DFT results

At the r²SCAN level, MgTa2C (0001) [P-3m1, trigonal] shows a γ_surf of 0.71 J/m2.

At the r²SCAN level, Sc6GeSi2S3 [C2/m, monoclinic] shows a formation energy per atom of -1.45 eV per atom.

According to OFR2, ZrNiSn half-Heusler has a volume per atom of 18.8 A^3/atom. When ZrNiSn (F-43m) is measured, the volume is 18.91 Å³/atom (diffraction).

At the r2SCAN with spin–orbit coupling level, AuAt [C2/m] shows a magnitude of the valence-band spin splitting of 0.00 meV, a valence-band spin-splitting strength α_v of 0.00 eV Å, a spin splitting Δ_CB of 0.00 meV and a CB spin-splitting coefficient α of 0.00 eV Å.

According to rMS-RPBEl, NbAuLi [Cmme, orthorhombic] has a calculated VBM–CBM gap of 0.00 eV.

According to GGA-PBEsol, WPt [Pmma, orthorhombic] has a volume per atom of 15.1 A^3/atom.

At the r2SCAN+U level, Sr6MnIn(BO3)6 [P-1] shows a mean onsite force constant of the strontium atoms of 118 N/m, a mean onsite force constant of the manganese atoms of 329 N/m, a mean onsite force constant of the indium atoms of 259 N/m, a mean onsite force constant of the boron atoms of 612 N/m and a mean onsite force constant of the oxygen atoms of 300 N/m.

At the r2SCAN with HSE06 band edges level, C substituting for P (C_P) in ordered Cd0.5Zn0.5GeP2 [I-4, tetragonal] shows an acceptor ionization energy (0/−1) of 0.03 eV and a (0/−1) acceptor level below the conduction band of 1.82 eV.

According to PBEsol+DMFT, Co substituting for Fe in RuFeSi [Cmcm] (12.5% Co) has a long-time d-shell moment in the paramagnet (maximum over sites) of 1.284 μB and a largest instantaneous d-shell moment m_inst of 2.056 μB.

At the r2SCAN+rVV10 level, La5RhSb2 [Pnma] shows a volume per atom of 30.9 A^3/atom.

At the r²SCAN level, Ca3Pd4Sn4 [Immm, orthorhombic] shows an ε_2 at 3 eV excluding the intraband (Drude) term of 6.9 and an ε_2 at 5 eV excluding the intraband (Drude) term of 5.7.

According to r²SCAN, YZn11Si [C2/m, monoclinic] has an ε_2 at 3 eV excluding the intraband (Drude) term of 19 and an ε_2 at 5 eV excluding the intraband (Drude) term of 4.5.

According to r²SCAN, CaRu(PO4)2 [C2/m] has a m_h* (⊥ ab plane) of 6.2 mₑ, a hole eff. mass (b direction) of 7.6 mₑ and a m*_h,a of 24 mₑ.

At the r²SCAN level, Sr2ReN3 [C2/c, monoclinic] shows a mass per unit volume of 6.99 g/cm3, a formation energy with respect to competing phases of 46 meV per atom, a cohesive energy per atom of 5.12 eV per atom and a density of states at the Fermi level of 0.11 per eV per atom.

At the r²SCAN level, Ag3ZnIn2 [C2/c] shows an ε_2 at 0.5 eV excluding the intraband (Drude) term of 100, an ε_2 at 0.75 eV excluding the intraband (Drude) term of 64, an ε_2 at 1 eV excluding the intraband (Drude) term of 53, an ε_2 at 1.25 eV excluding the intraband (Drude) term of 46, an ε_2 at 1.5 eV excluding the intraband (Drude) term of 38 and an ε_2 at 2 eV excluding the intraband (Drude) term of 25.

At the HSE06+BSE level, BaPdO3 [P6322] shows an E_opt (first bright exciton) of 3.116 eV.

According to HSE06 with spin–orbit coupling, conduction-band electrons in CaAl2C2 [P-3m1, trigonal] has a Seebeck coefficient S at T = 300 K and doping concentration 1e+18 cm⁻³ of -521 μV K⁻¹, a Seebeck coefficient S at T = 300 K and doping concentration 1e+19 cm⁻³ of -324 μV K⁻¹, a Seebeck coefficient S at T = 300 K and doping concentration 1e+20 cm⁻³ of -143 μV K⁻¹ and a Seebeck coefficient S at T = 300 K and doping concentration 1e+21 cm⁻³ of -34 μV K⁻¹.

According to HSE06 with spin–orbit coupling, electrons in Na2TiF6 [P321] (remark: The electrons are so heavy that they may hop rather than move in bands, which the calculation assumes) has a Seebeck coefficient S at T = 600 K and doping concentration 1e+18 cm⁻³ of -859 μV K⁻¹, a Seebeck coefficient S at T = 600 K and doping concentration 1e+19 cm⁻³ of -660 μV K⁻¹, a Seebeck coefficient S at T = 600 K and doping concentration 1e+20 cm⁻³ of -462 μV K⁻¹ and a Seebeck coefficient S at T = 600 K and doping concentration 1e+21 cm⁻³ of -264 μV K⁻¹.

At the HSE level, the (20-1) surface plane of matsubaraite (Sr4Ti5Si4O22) [C2/m, monoclinic] (terminated by half a plane of Ti, with 2 O beneath, from the bulk band edges) shows a surface electron affinity of 4.25 eV.

At the r²SCAN level, La4RhAgAu2 [R-3m, rhombohedral] shows a real part of the relative permittivity at 633 nm of 1.4 and an imaginary permittivity ε″ at 633 nm of 19.

According to DD-RSH-CAM, CaCdPH [P63mc] (+2% biaxial strain in the (0001) plane, other dimensions held) has a calculated min. direct gap of 2.061 eV.

According to r²SCAN, YCuZnSi2 [I-4m2] has an ε_2 at 3 eV excluding the intraband (Drude) term of 17 and an ε_2 at 5 eV excluding the intraband (Drude) term of 9.8.

According to r²SCAN, CuIn3Ga3Ge2 [P-62m, hexagonal] has a 4s orbital population per Ga atom (occupied states) of 1.3, a gallium 4s band centre (filled states only, Fermi level at zero) of -5.53 eV, a 4p orbital population per Ga atom (occupied states) of 1.9, a gallium 4p band centre (filled states only, Fermi level at zero) of -4.29 eV, a 4s orbital population per Ge atom (occupied states) of 1.5 and a germanium 4s band centre (filled states only, Fermi level at zero) of -7.96 eV.

According to r²SCAN, SrCaYRuO6 [Pc, monoclinic] (temperature: 600 K) has a median mean free path Λ of thermal energy carriers of 14 nm, a median phonon group velocity (heat-carrying modes) of 3.5 km/s and a median lifetime of the phonons responsible for heat conduction of 2.9 ps.